Simulation summary

| crystal | space group | case | theory | result | experimental value |
|---|---|---|---|---|---|
| BaB2C5 | C2 | - | r2SCAN, quasi-harmonic to first order, at constant pressure, with the electrons' part, if any | constant-pressure heat capacity Cp at room temperature computed with the r2SCAN functional 92.8 J/(mol K) | - |
| Y3Cu3Sb4 | I-43d | element: Sb | a learned potential, harmonic, at constant volume, on a structure that the potential relaxed and DFT didn't | harmonic heat capacity at 298 K by a learned potential 239 J/(mol K) | - |
| cubic strontium fluoride (SrF2) | - | - | PET-OMAD-S (machine-learned potential) | lowest zone-center optical phonon frequency (negative if imaginary) 212.5 cm^-1; average linear thermal expansion coefficient at room temperature 18.93 10⁻⁶/K; average Grüneisen parameter at room temperature 1.763; isobaric heat capacity Cp at room temperature 70.20 J/(mol K); entropy S at T = 298.15 K 82.92 J/(mol K) | linear thermal expansion coefficient 19 10⁻⁶/K (300 K), Grüneisen parameter 1.62 (298 K, from thermal expansion, thermal and elastic data), heat capacity 69.99 J/(mol K) (298.15 K, evaluated compilation), standard entropy 82.1 J/(mol K) (298 K) |
| Sn2SbSe2I3 | Cmc21 | - | a learned potential, harmonic, on a structure that the potential relaxed and DFT didn't | upper-to-lower edge frequency ratio of the lowest phonon band gap (machine-learning potential, 1 if no gap) 1.15; zero-point vibrational energy (ZPVE) from a machine-learning interatomic potential 17.5 meV per atom; vibrational entropy at 298 K by a learned potential 393.6 J/(mol K) | - |
| cubic SrMoO3 | Pm-3m | double counting: following, kelvin: 600 | PBEsol+DMFT at 600 K, paramagnetic | PM-state E_gap (DMFT) 0.0 eV; correlation-induced mass enhancement calculated with DMFT 1.6; linear specific-heat coefficient γ (DMFT, per f.u.) 7.9 mJ/(mol K²); maximum persistent local magnetic moment along one axis in the paramagnetic state (DMFT) 0.5 μB; largest single-axis instantaneous local moment from dynamical mean-field theory 1.78 μB | SrMoO3 (Imma): Sommerfeld coefficient 7.9 mJ/(mol K²) (roughly, from the heat capacity, on single crystals) |
| ordered Sc0.5Ga0.5N | P3m1 | - | PET-OMAD-S (machine-learned potential) | lowest zone-center optical phonon frequency (negative if imaginary) 142.6 cm^-1; average linear thermal expansion coefficient at room temperature 3.619 10⁻⁶/K; average Grüneisen parameter at room temperature 0.695; isobaric heat capacity Cp at room temperature 37.04 J/(mol K); entropy S at T = 298.15 K 35.18 J/(mol K) | - |
| perovskite potassium magnesium fluoride (KMgF3) | Pm-3m | - | PBE | lowest zone-center optical phonon frequency (negative if imaginary) 139.8 cm^-1; average linear thermal expansion coefficient at room temperature 19.60 10⁻⁶/K; average Grüneisen parameter at room temperature 1.441; isobaric heat capacity Cp at room temperature 112.00 J/(mol K); entropy S at T = 298.15 K 127.45 J/(mol K) | Grüneisen parameter 1.6 |
| LaMg2Si2 | I4/mmm | element: La | PBEsol, harmonic, at constant volume | PBEsol harmonic phonon heat capacity CV at 298 K 113.5 J/(mol K) | - |